Computed values

formula & space group & system & experiment & method & volume [Å³/atom] \\
\hline
CuCrS2 & P21/m & - & CuCrS2 (R3m): volume 16.35 Å³/atom (300 K, diffraction) & r²SCAN+rVV10 & 16 \\
orthorhombic La5Al2Se2 & No. 64 & - & - & r²SCAN+rVV10 & 29 \\
orthorhombic Sr2YS3 & No. 70 & - & - & r²SCAN+rVV10 & 25 \\
tetragonal Ti4CrMoCo2 & No. 123 & superlattice, 1/1 stacking & - & MACE-MPA-0 (machine-learned potential) & 14 \\
monoclinic GaAl2Te3 & No. 12 & - & - & r²SCAN+D4 & 31 \\
monoclinic Mg3Hf2ZrN6 & No. 12 & - & - & r2SCAN & 11 \\
orthorhombic Ca3Cu2Ga9 & No. 71 & - & - & r2SCAN & 18 \\
NaPrTe2 & Fd-3m & - & volume 33.19 Å³/atom (diffraction) & r²SCAN+rVV10 & 33 \\
Pb7Si3C4 & R3m & - & - & rev-vdW-DF2 & 24 \\
monoclinic GeSi2O2 & No. 3 & - & - & r2SCAN & 17 \\
HgGa4As4S & R3m & -2.4% biaxial strain in the (10-10) plane & - & PET-OMat-S (machine-learned potential) & 24 \\
tetragonal Sc3Ta2N5O2 & No. 139 & - & - & PBEsol & 12 \\
tetragonal Al3PAs2 & No. 139 & - & - & PBEsol & 17 \\
tetragonal Fe2ZrGe2 & No. 139 & - & - & PBEsol & 15 \\
orthorhombic SrFe4Sn6 & No. 42 & - & - & r2SCAN & 21 \\
triclinic MgGaAlSe2Te2 & No. 1 & - & - & PBEsol & 28 \\
tetragonal Ba2IrAgC & No. 123 & - & - & LDA & 25 \\
tetragonal SrMg2PtGe & No. 107 & - & - & PET-OMat-S (machine-learned potential) & 23 \\
Ti2N2Se & P-3m1 & - & - & r2SCAN & 13 \\
Li2BaSnS4 & I-42m & - & - & r2SCAN & 24 \\
cubic ScTiPdPt & No. 216 & - & - & r2SCAN & 17 \\
monoclinic Cu2NiZrO4 & No. 10 & - & - & r2SCAN & 12 \\
Cs8AlO4 & Ibam & - & - & r2SCAN & 50 \\
monoclinic Rb2Sc2HfS6 & No. 12 & - & - & r²SCAN+rVV10 & 26 \\
K6IBr3Cl2 & C2/m & - & - & r²SCAN+rVV10 & 35 \\
orthorhombic K2PtICl3 & No. 38 & - & - & r²SCAN+rVV10 & 30 \\
IrWO5 & Amm2 & - & - & PBEsol & 13 \\
rhombohedral YCuO3 & No. 167 & +0.8% biaxial strain parallel to (0001) & - & PBEsol & 11 \\
tetragonal Cr2Ir3Zn & No. 123 & - & - & r2SCAN & 14 \\
orthorhombic Ti5AgZn6 & No. 71 & - & - & r2SCAN & 15 \\
K2Li2SeTe & P4mm & - & - & r2SCAN & 27 \\
orthorhombic SrAuIn & No. 62 & +2.25% biaxial strain parallel to (001) & - & r2SCAN & 27 \\